[PET-OMat-S (machine-learned potential)] HfTe2 (hafnium(IV) telluride) in P-3m1, #164, substitutional P impurity at the Te site (PTe), 1 in every 18 substituted (remark: doubtful: it includes the strain energy of another functional's geometry): substitution energy E_sub = 0.50 eV
[DFT (PBEsol)] LiMgIrGe in F-43m, #216: calculated band gap = 0.00 eV
[r2SCAN+rVV10] ordered Mg0.8Cd0.2S in R-3m, #166: net magnetization = 0.00 μB/atom
[HSE06@PBE] lonsdaleite elemental silicon: calculated band gap = 0.96 eV; vs experimental value: band gap = 1.2 eV (4-layer polytype, optical transmission)
[an optimally tuned hybrid (PBE-based)] Sr3WO4F4 in P-43m: tuned fraction of short-range exact exchange = 27.7 %, quadratic spread of the Wannier function used to tune the functional = 4.19 Å²
[r2SCAN+rVV10] ZrNBr (zirconium nitride bromide) in P4/mmm, #123: volume = 21.4 Å3/atom; vs experimental value: ZrNBr (Pmmn): volume = 21.37 Å³/atom (diffraction)
[PET-MAD-S 1.6 (machine-learned potential)] LaScInN3 in I4mm, #107: frequency of the lowest Γ-point optical mode (negative values denote imaginary frequencies) = 94.89 cm-1
[r2SCAN+D3(BJ)] As2S3 (arsenious sulfide) in P-1, #2, free-standing 2D crystal, 2 ML (remark: doubtful: it includes the strain energy of another functional's geometry): cleavage energy = 0.30 J m⁻²
[MS2] caesium silver bismuth bromide double perovskite, pressurized to 3 GPa: volume = 33.0 Å3/atom
[r2SCAN meta-GGA] Li2Y in Fd-3m: volume = 24.4 Å3/atom
[r2SCAN+U] RbCo2F7 in I41/amd, #141: net magnetization = 0.00 μB/atom
[r2SCAN+U+rVV10] Ni2GeCl6 in Pnnm: net magnetization = 0.00 μB/atom
[r2SCAN+rVV10] cubic perovskite barium lithium fluoride: volume = 12.4 Å3/atom
[r2SCAN meta-GGA] Ca2Rh3O8 in R-3m, #166 (remark: the magnetic order is undecided): site magnetic moment (max.) = 0.41 μB, magnetization = 0.07 T, magnitude of the spin polarisation P at the Fermi energy = 91 %, energy change from FM to the most stable non-FM ordering = -6 meV per magnetic atom
[PBE-D4] Cu2(acetylenedicarboxylate)₂(dabco): E_b(CF4) = 19.9 kJ mol⁻¹, E_b(NF3) = 17.0 kJ mol⁻¹, largest included sphere diameter = 6.89 Å, D_f = 5.8 Å
[DFT (PBEsol)] w-boron nitride in P63mc, #186: elastic tensor component C33 = 1052 GPa, elastic tensor component C44 = 332.7 GPa, Poisson's ratio ν_H in the Hill approximation = 0.123, isotropic aggregate V_P = 16.09 km/s, v_t (polycrystal) = 10.55 km/s, Debye characteristic temperature from elastic data = 1905 K; vs experimental value: longitudinal speed of sound = 16000 m/s, or 16 km/s (wurtzite, orientational average, inelastic X-ray scattering), transverse speed of sound = 11450 m/s (wurtzite, orientational average, inelastic X-ray scattering), Debye temperature = 1400 K (wurtzite, 300 K); BN (cubic, F-43m): Poisson's ratio = 0.12 (polycrystal, 298 K)
[r2SCAN meta-GGA] RbZn4As3 in P4/mmm: mass density = 5.29 g/cm^3, energy relative to competing phases = -23 meV/atom, cohesive energy per atom = 2.30 eV atom⁻¹
[r2SCAN meta-GGA] Li2Zr5S8 in C2/m, #12: smallest principal plasma frequency ħω_p = 1.96 eV, solar-weighted absorptance of a planar surface = 55 %, plasmonic figure of merit −ε′/ε″ at 633 nm = 0.42, reflectivity at 633 nm = 45 %, light transmittance τ_v of a layer of thickness 10 nm under daylight illumination = 75 %, reflectance contrast between polarisations at 633 nm = 36 points
[r2SCAN meta-GGA] K3AuO (potassium auride oxide) in Pm-3m, #221, (001) in-plane biaxial strain of -0.5% (remark: doubtful): directional harmonic mean hole mass ⟨1/m_h*⟩⁻¹ = 2.041 m_e
[r2SCAN meta-GGA] HgCdO2 in C2/m: shear elastic modulus = 14 GPa, Young's modulus of elasticity = 40 GPa
[r2SCAN meta-GGA] Li2NiP in P63/mmc, #194 (remark: the magnetic order is undecided): net magnetization = 0.05 μB/atom
[r2SCAN+rVV10] VSbO4 in P21/m: net magnetization = 0.00 μB/atom
[r2SCAN meta-GGA] Cs10Zr5AsF27 in Cm, #8: ΔE_f = -3.50 eV atom⁻¹
[a calculation of effective masses (r2SCAN on HSE06's structure, without spin-orbit coupling)] GaAlN2 in P3m1: m_h* along the lightest direction = 1.35 m_e, largest principal effective mass of holes = 3.31 m_e, energy separation to the next band at the valence band maximum = 0.00 eV, minimum energy separation to the next conduction band for states near the CBM = 2.75 eV, minimum splitting between the top two valence bands near the VBM = 0.00 eV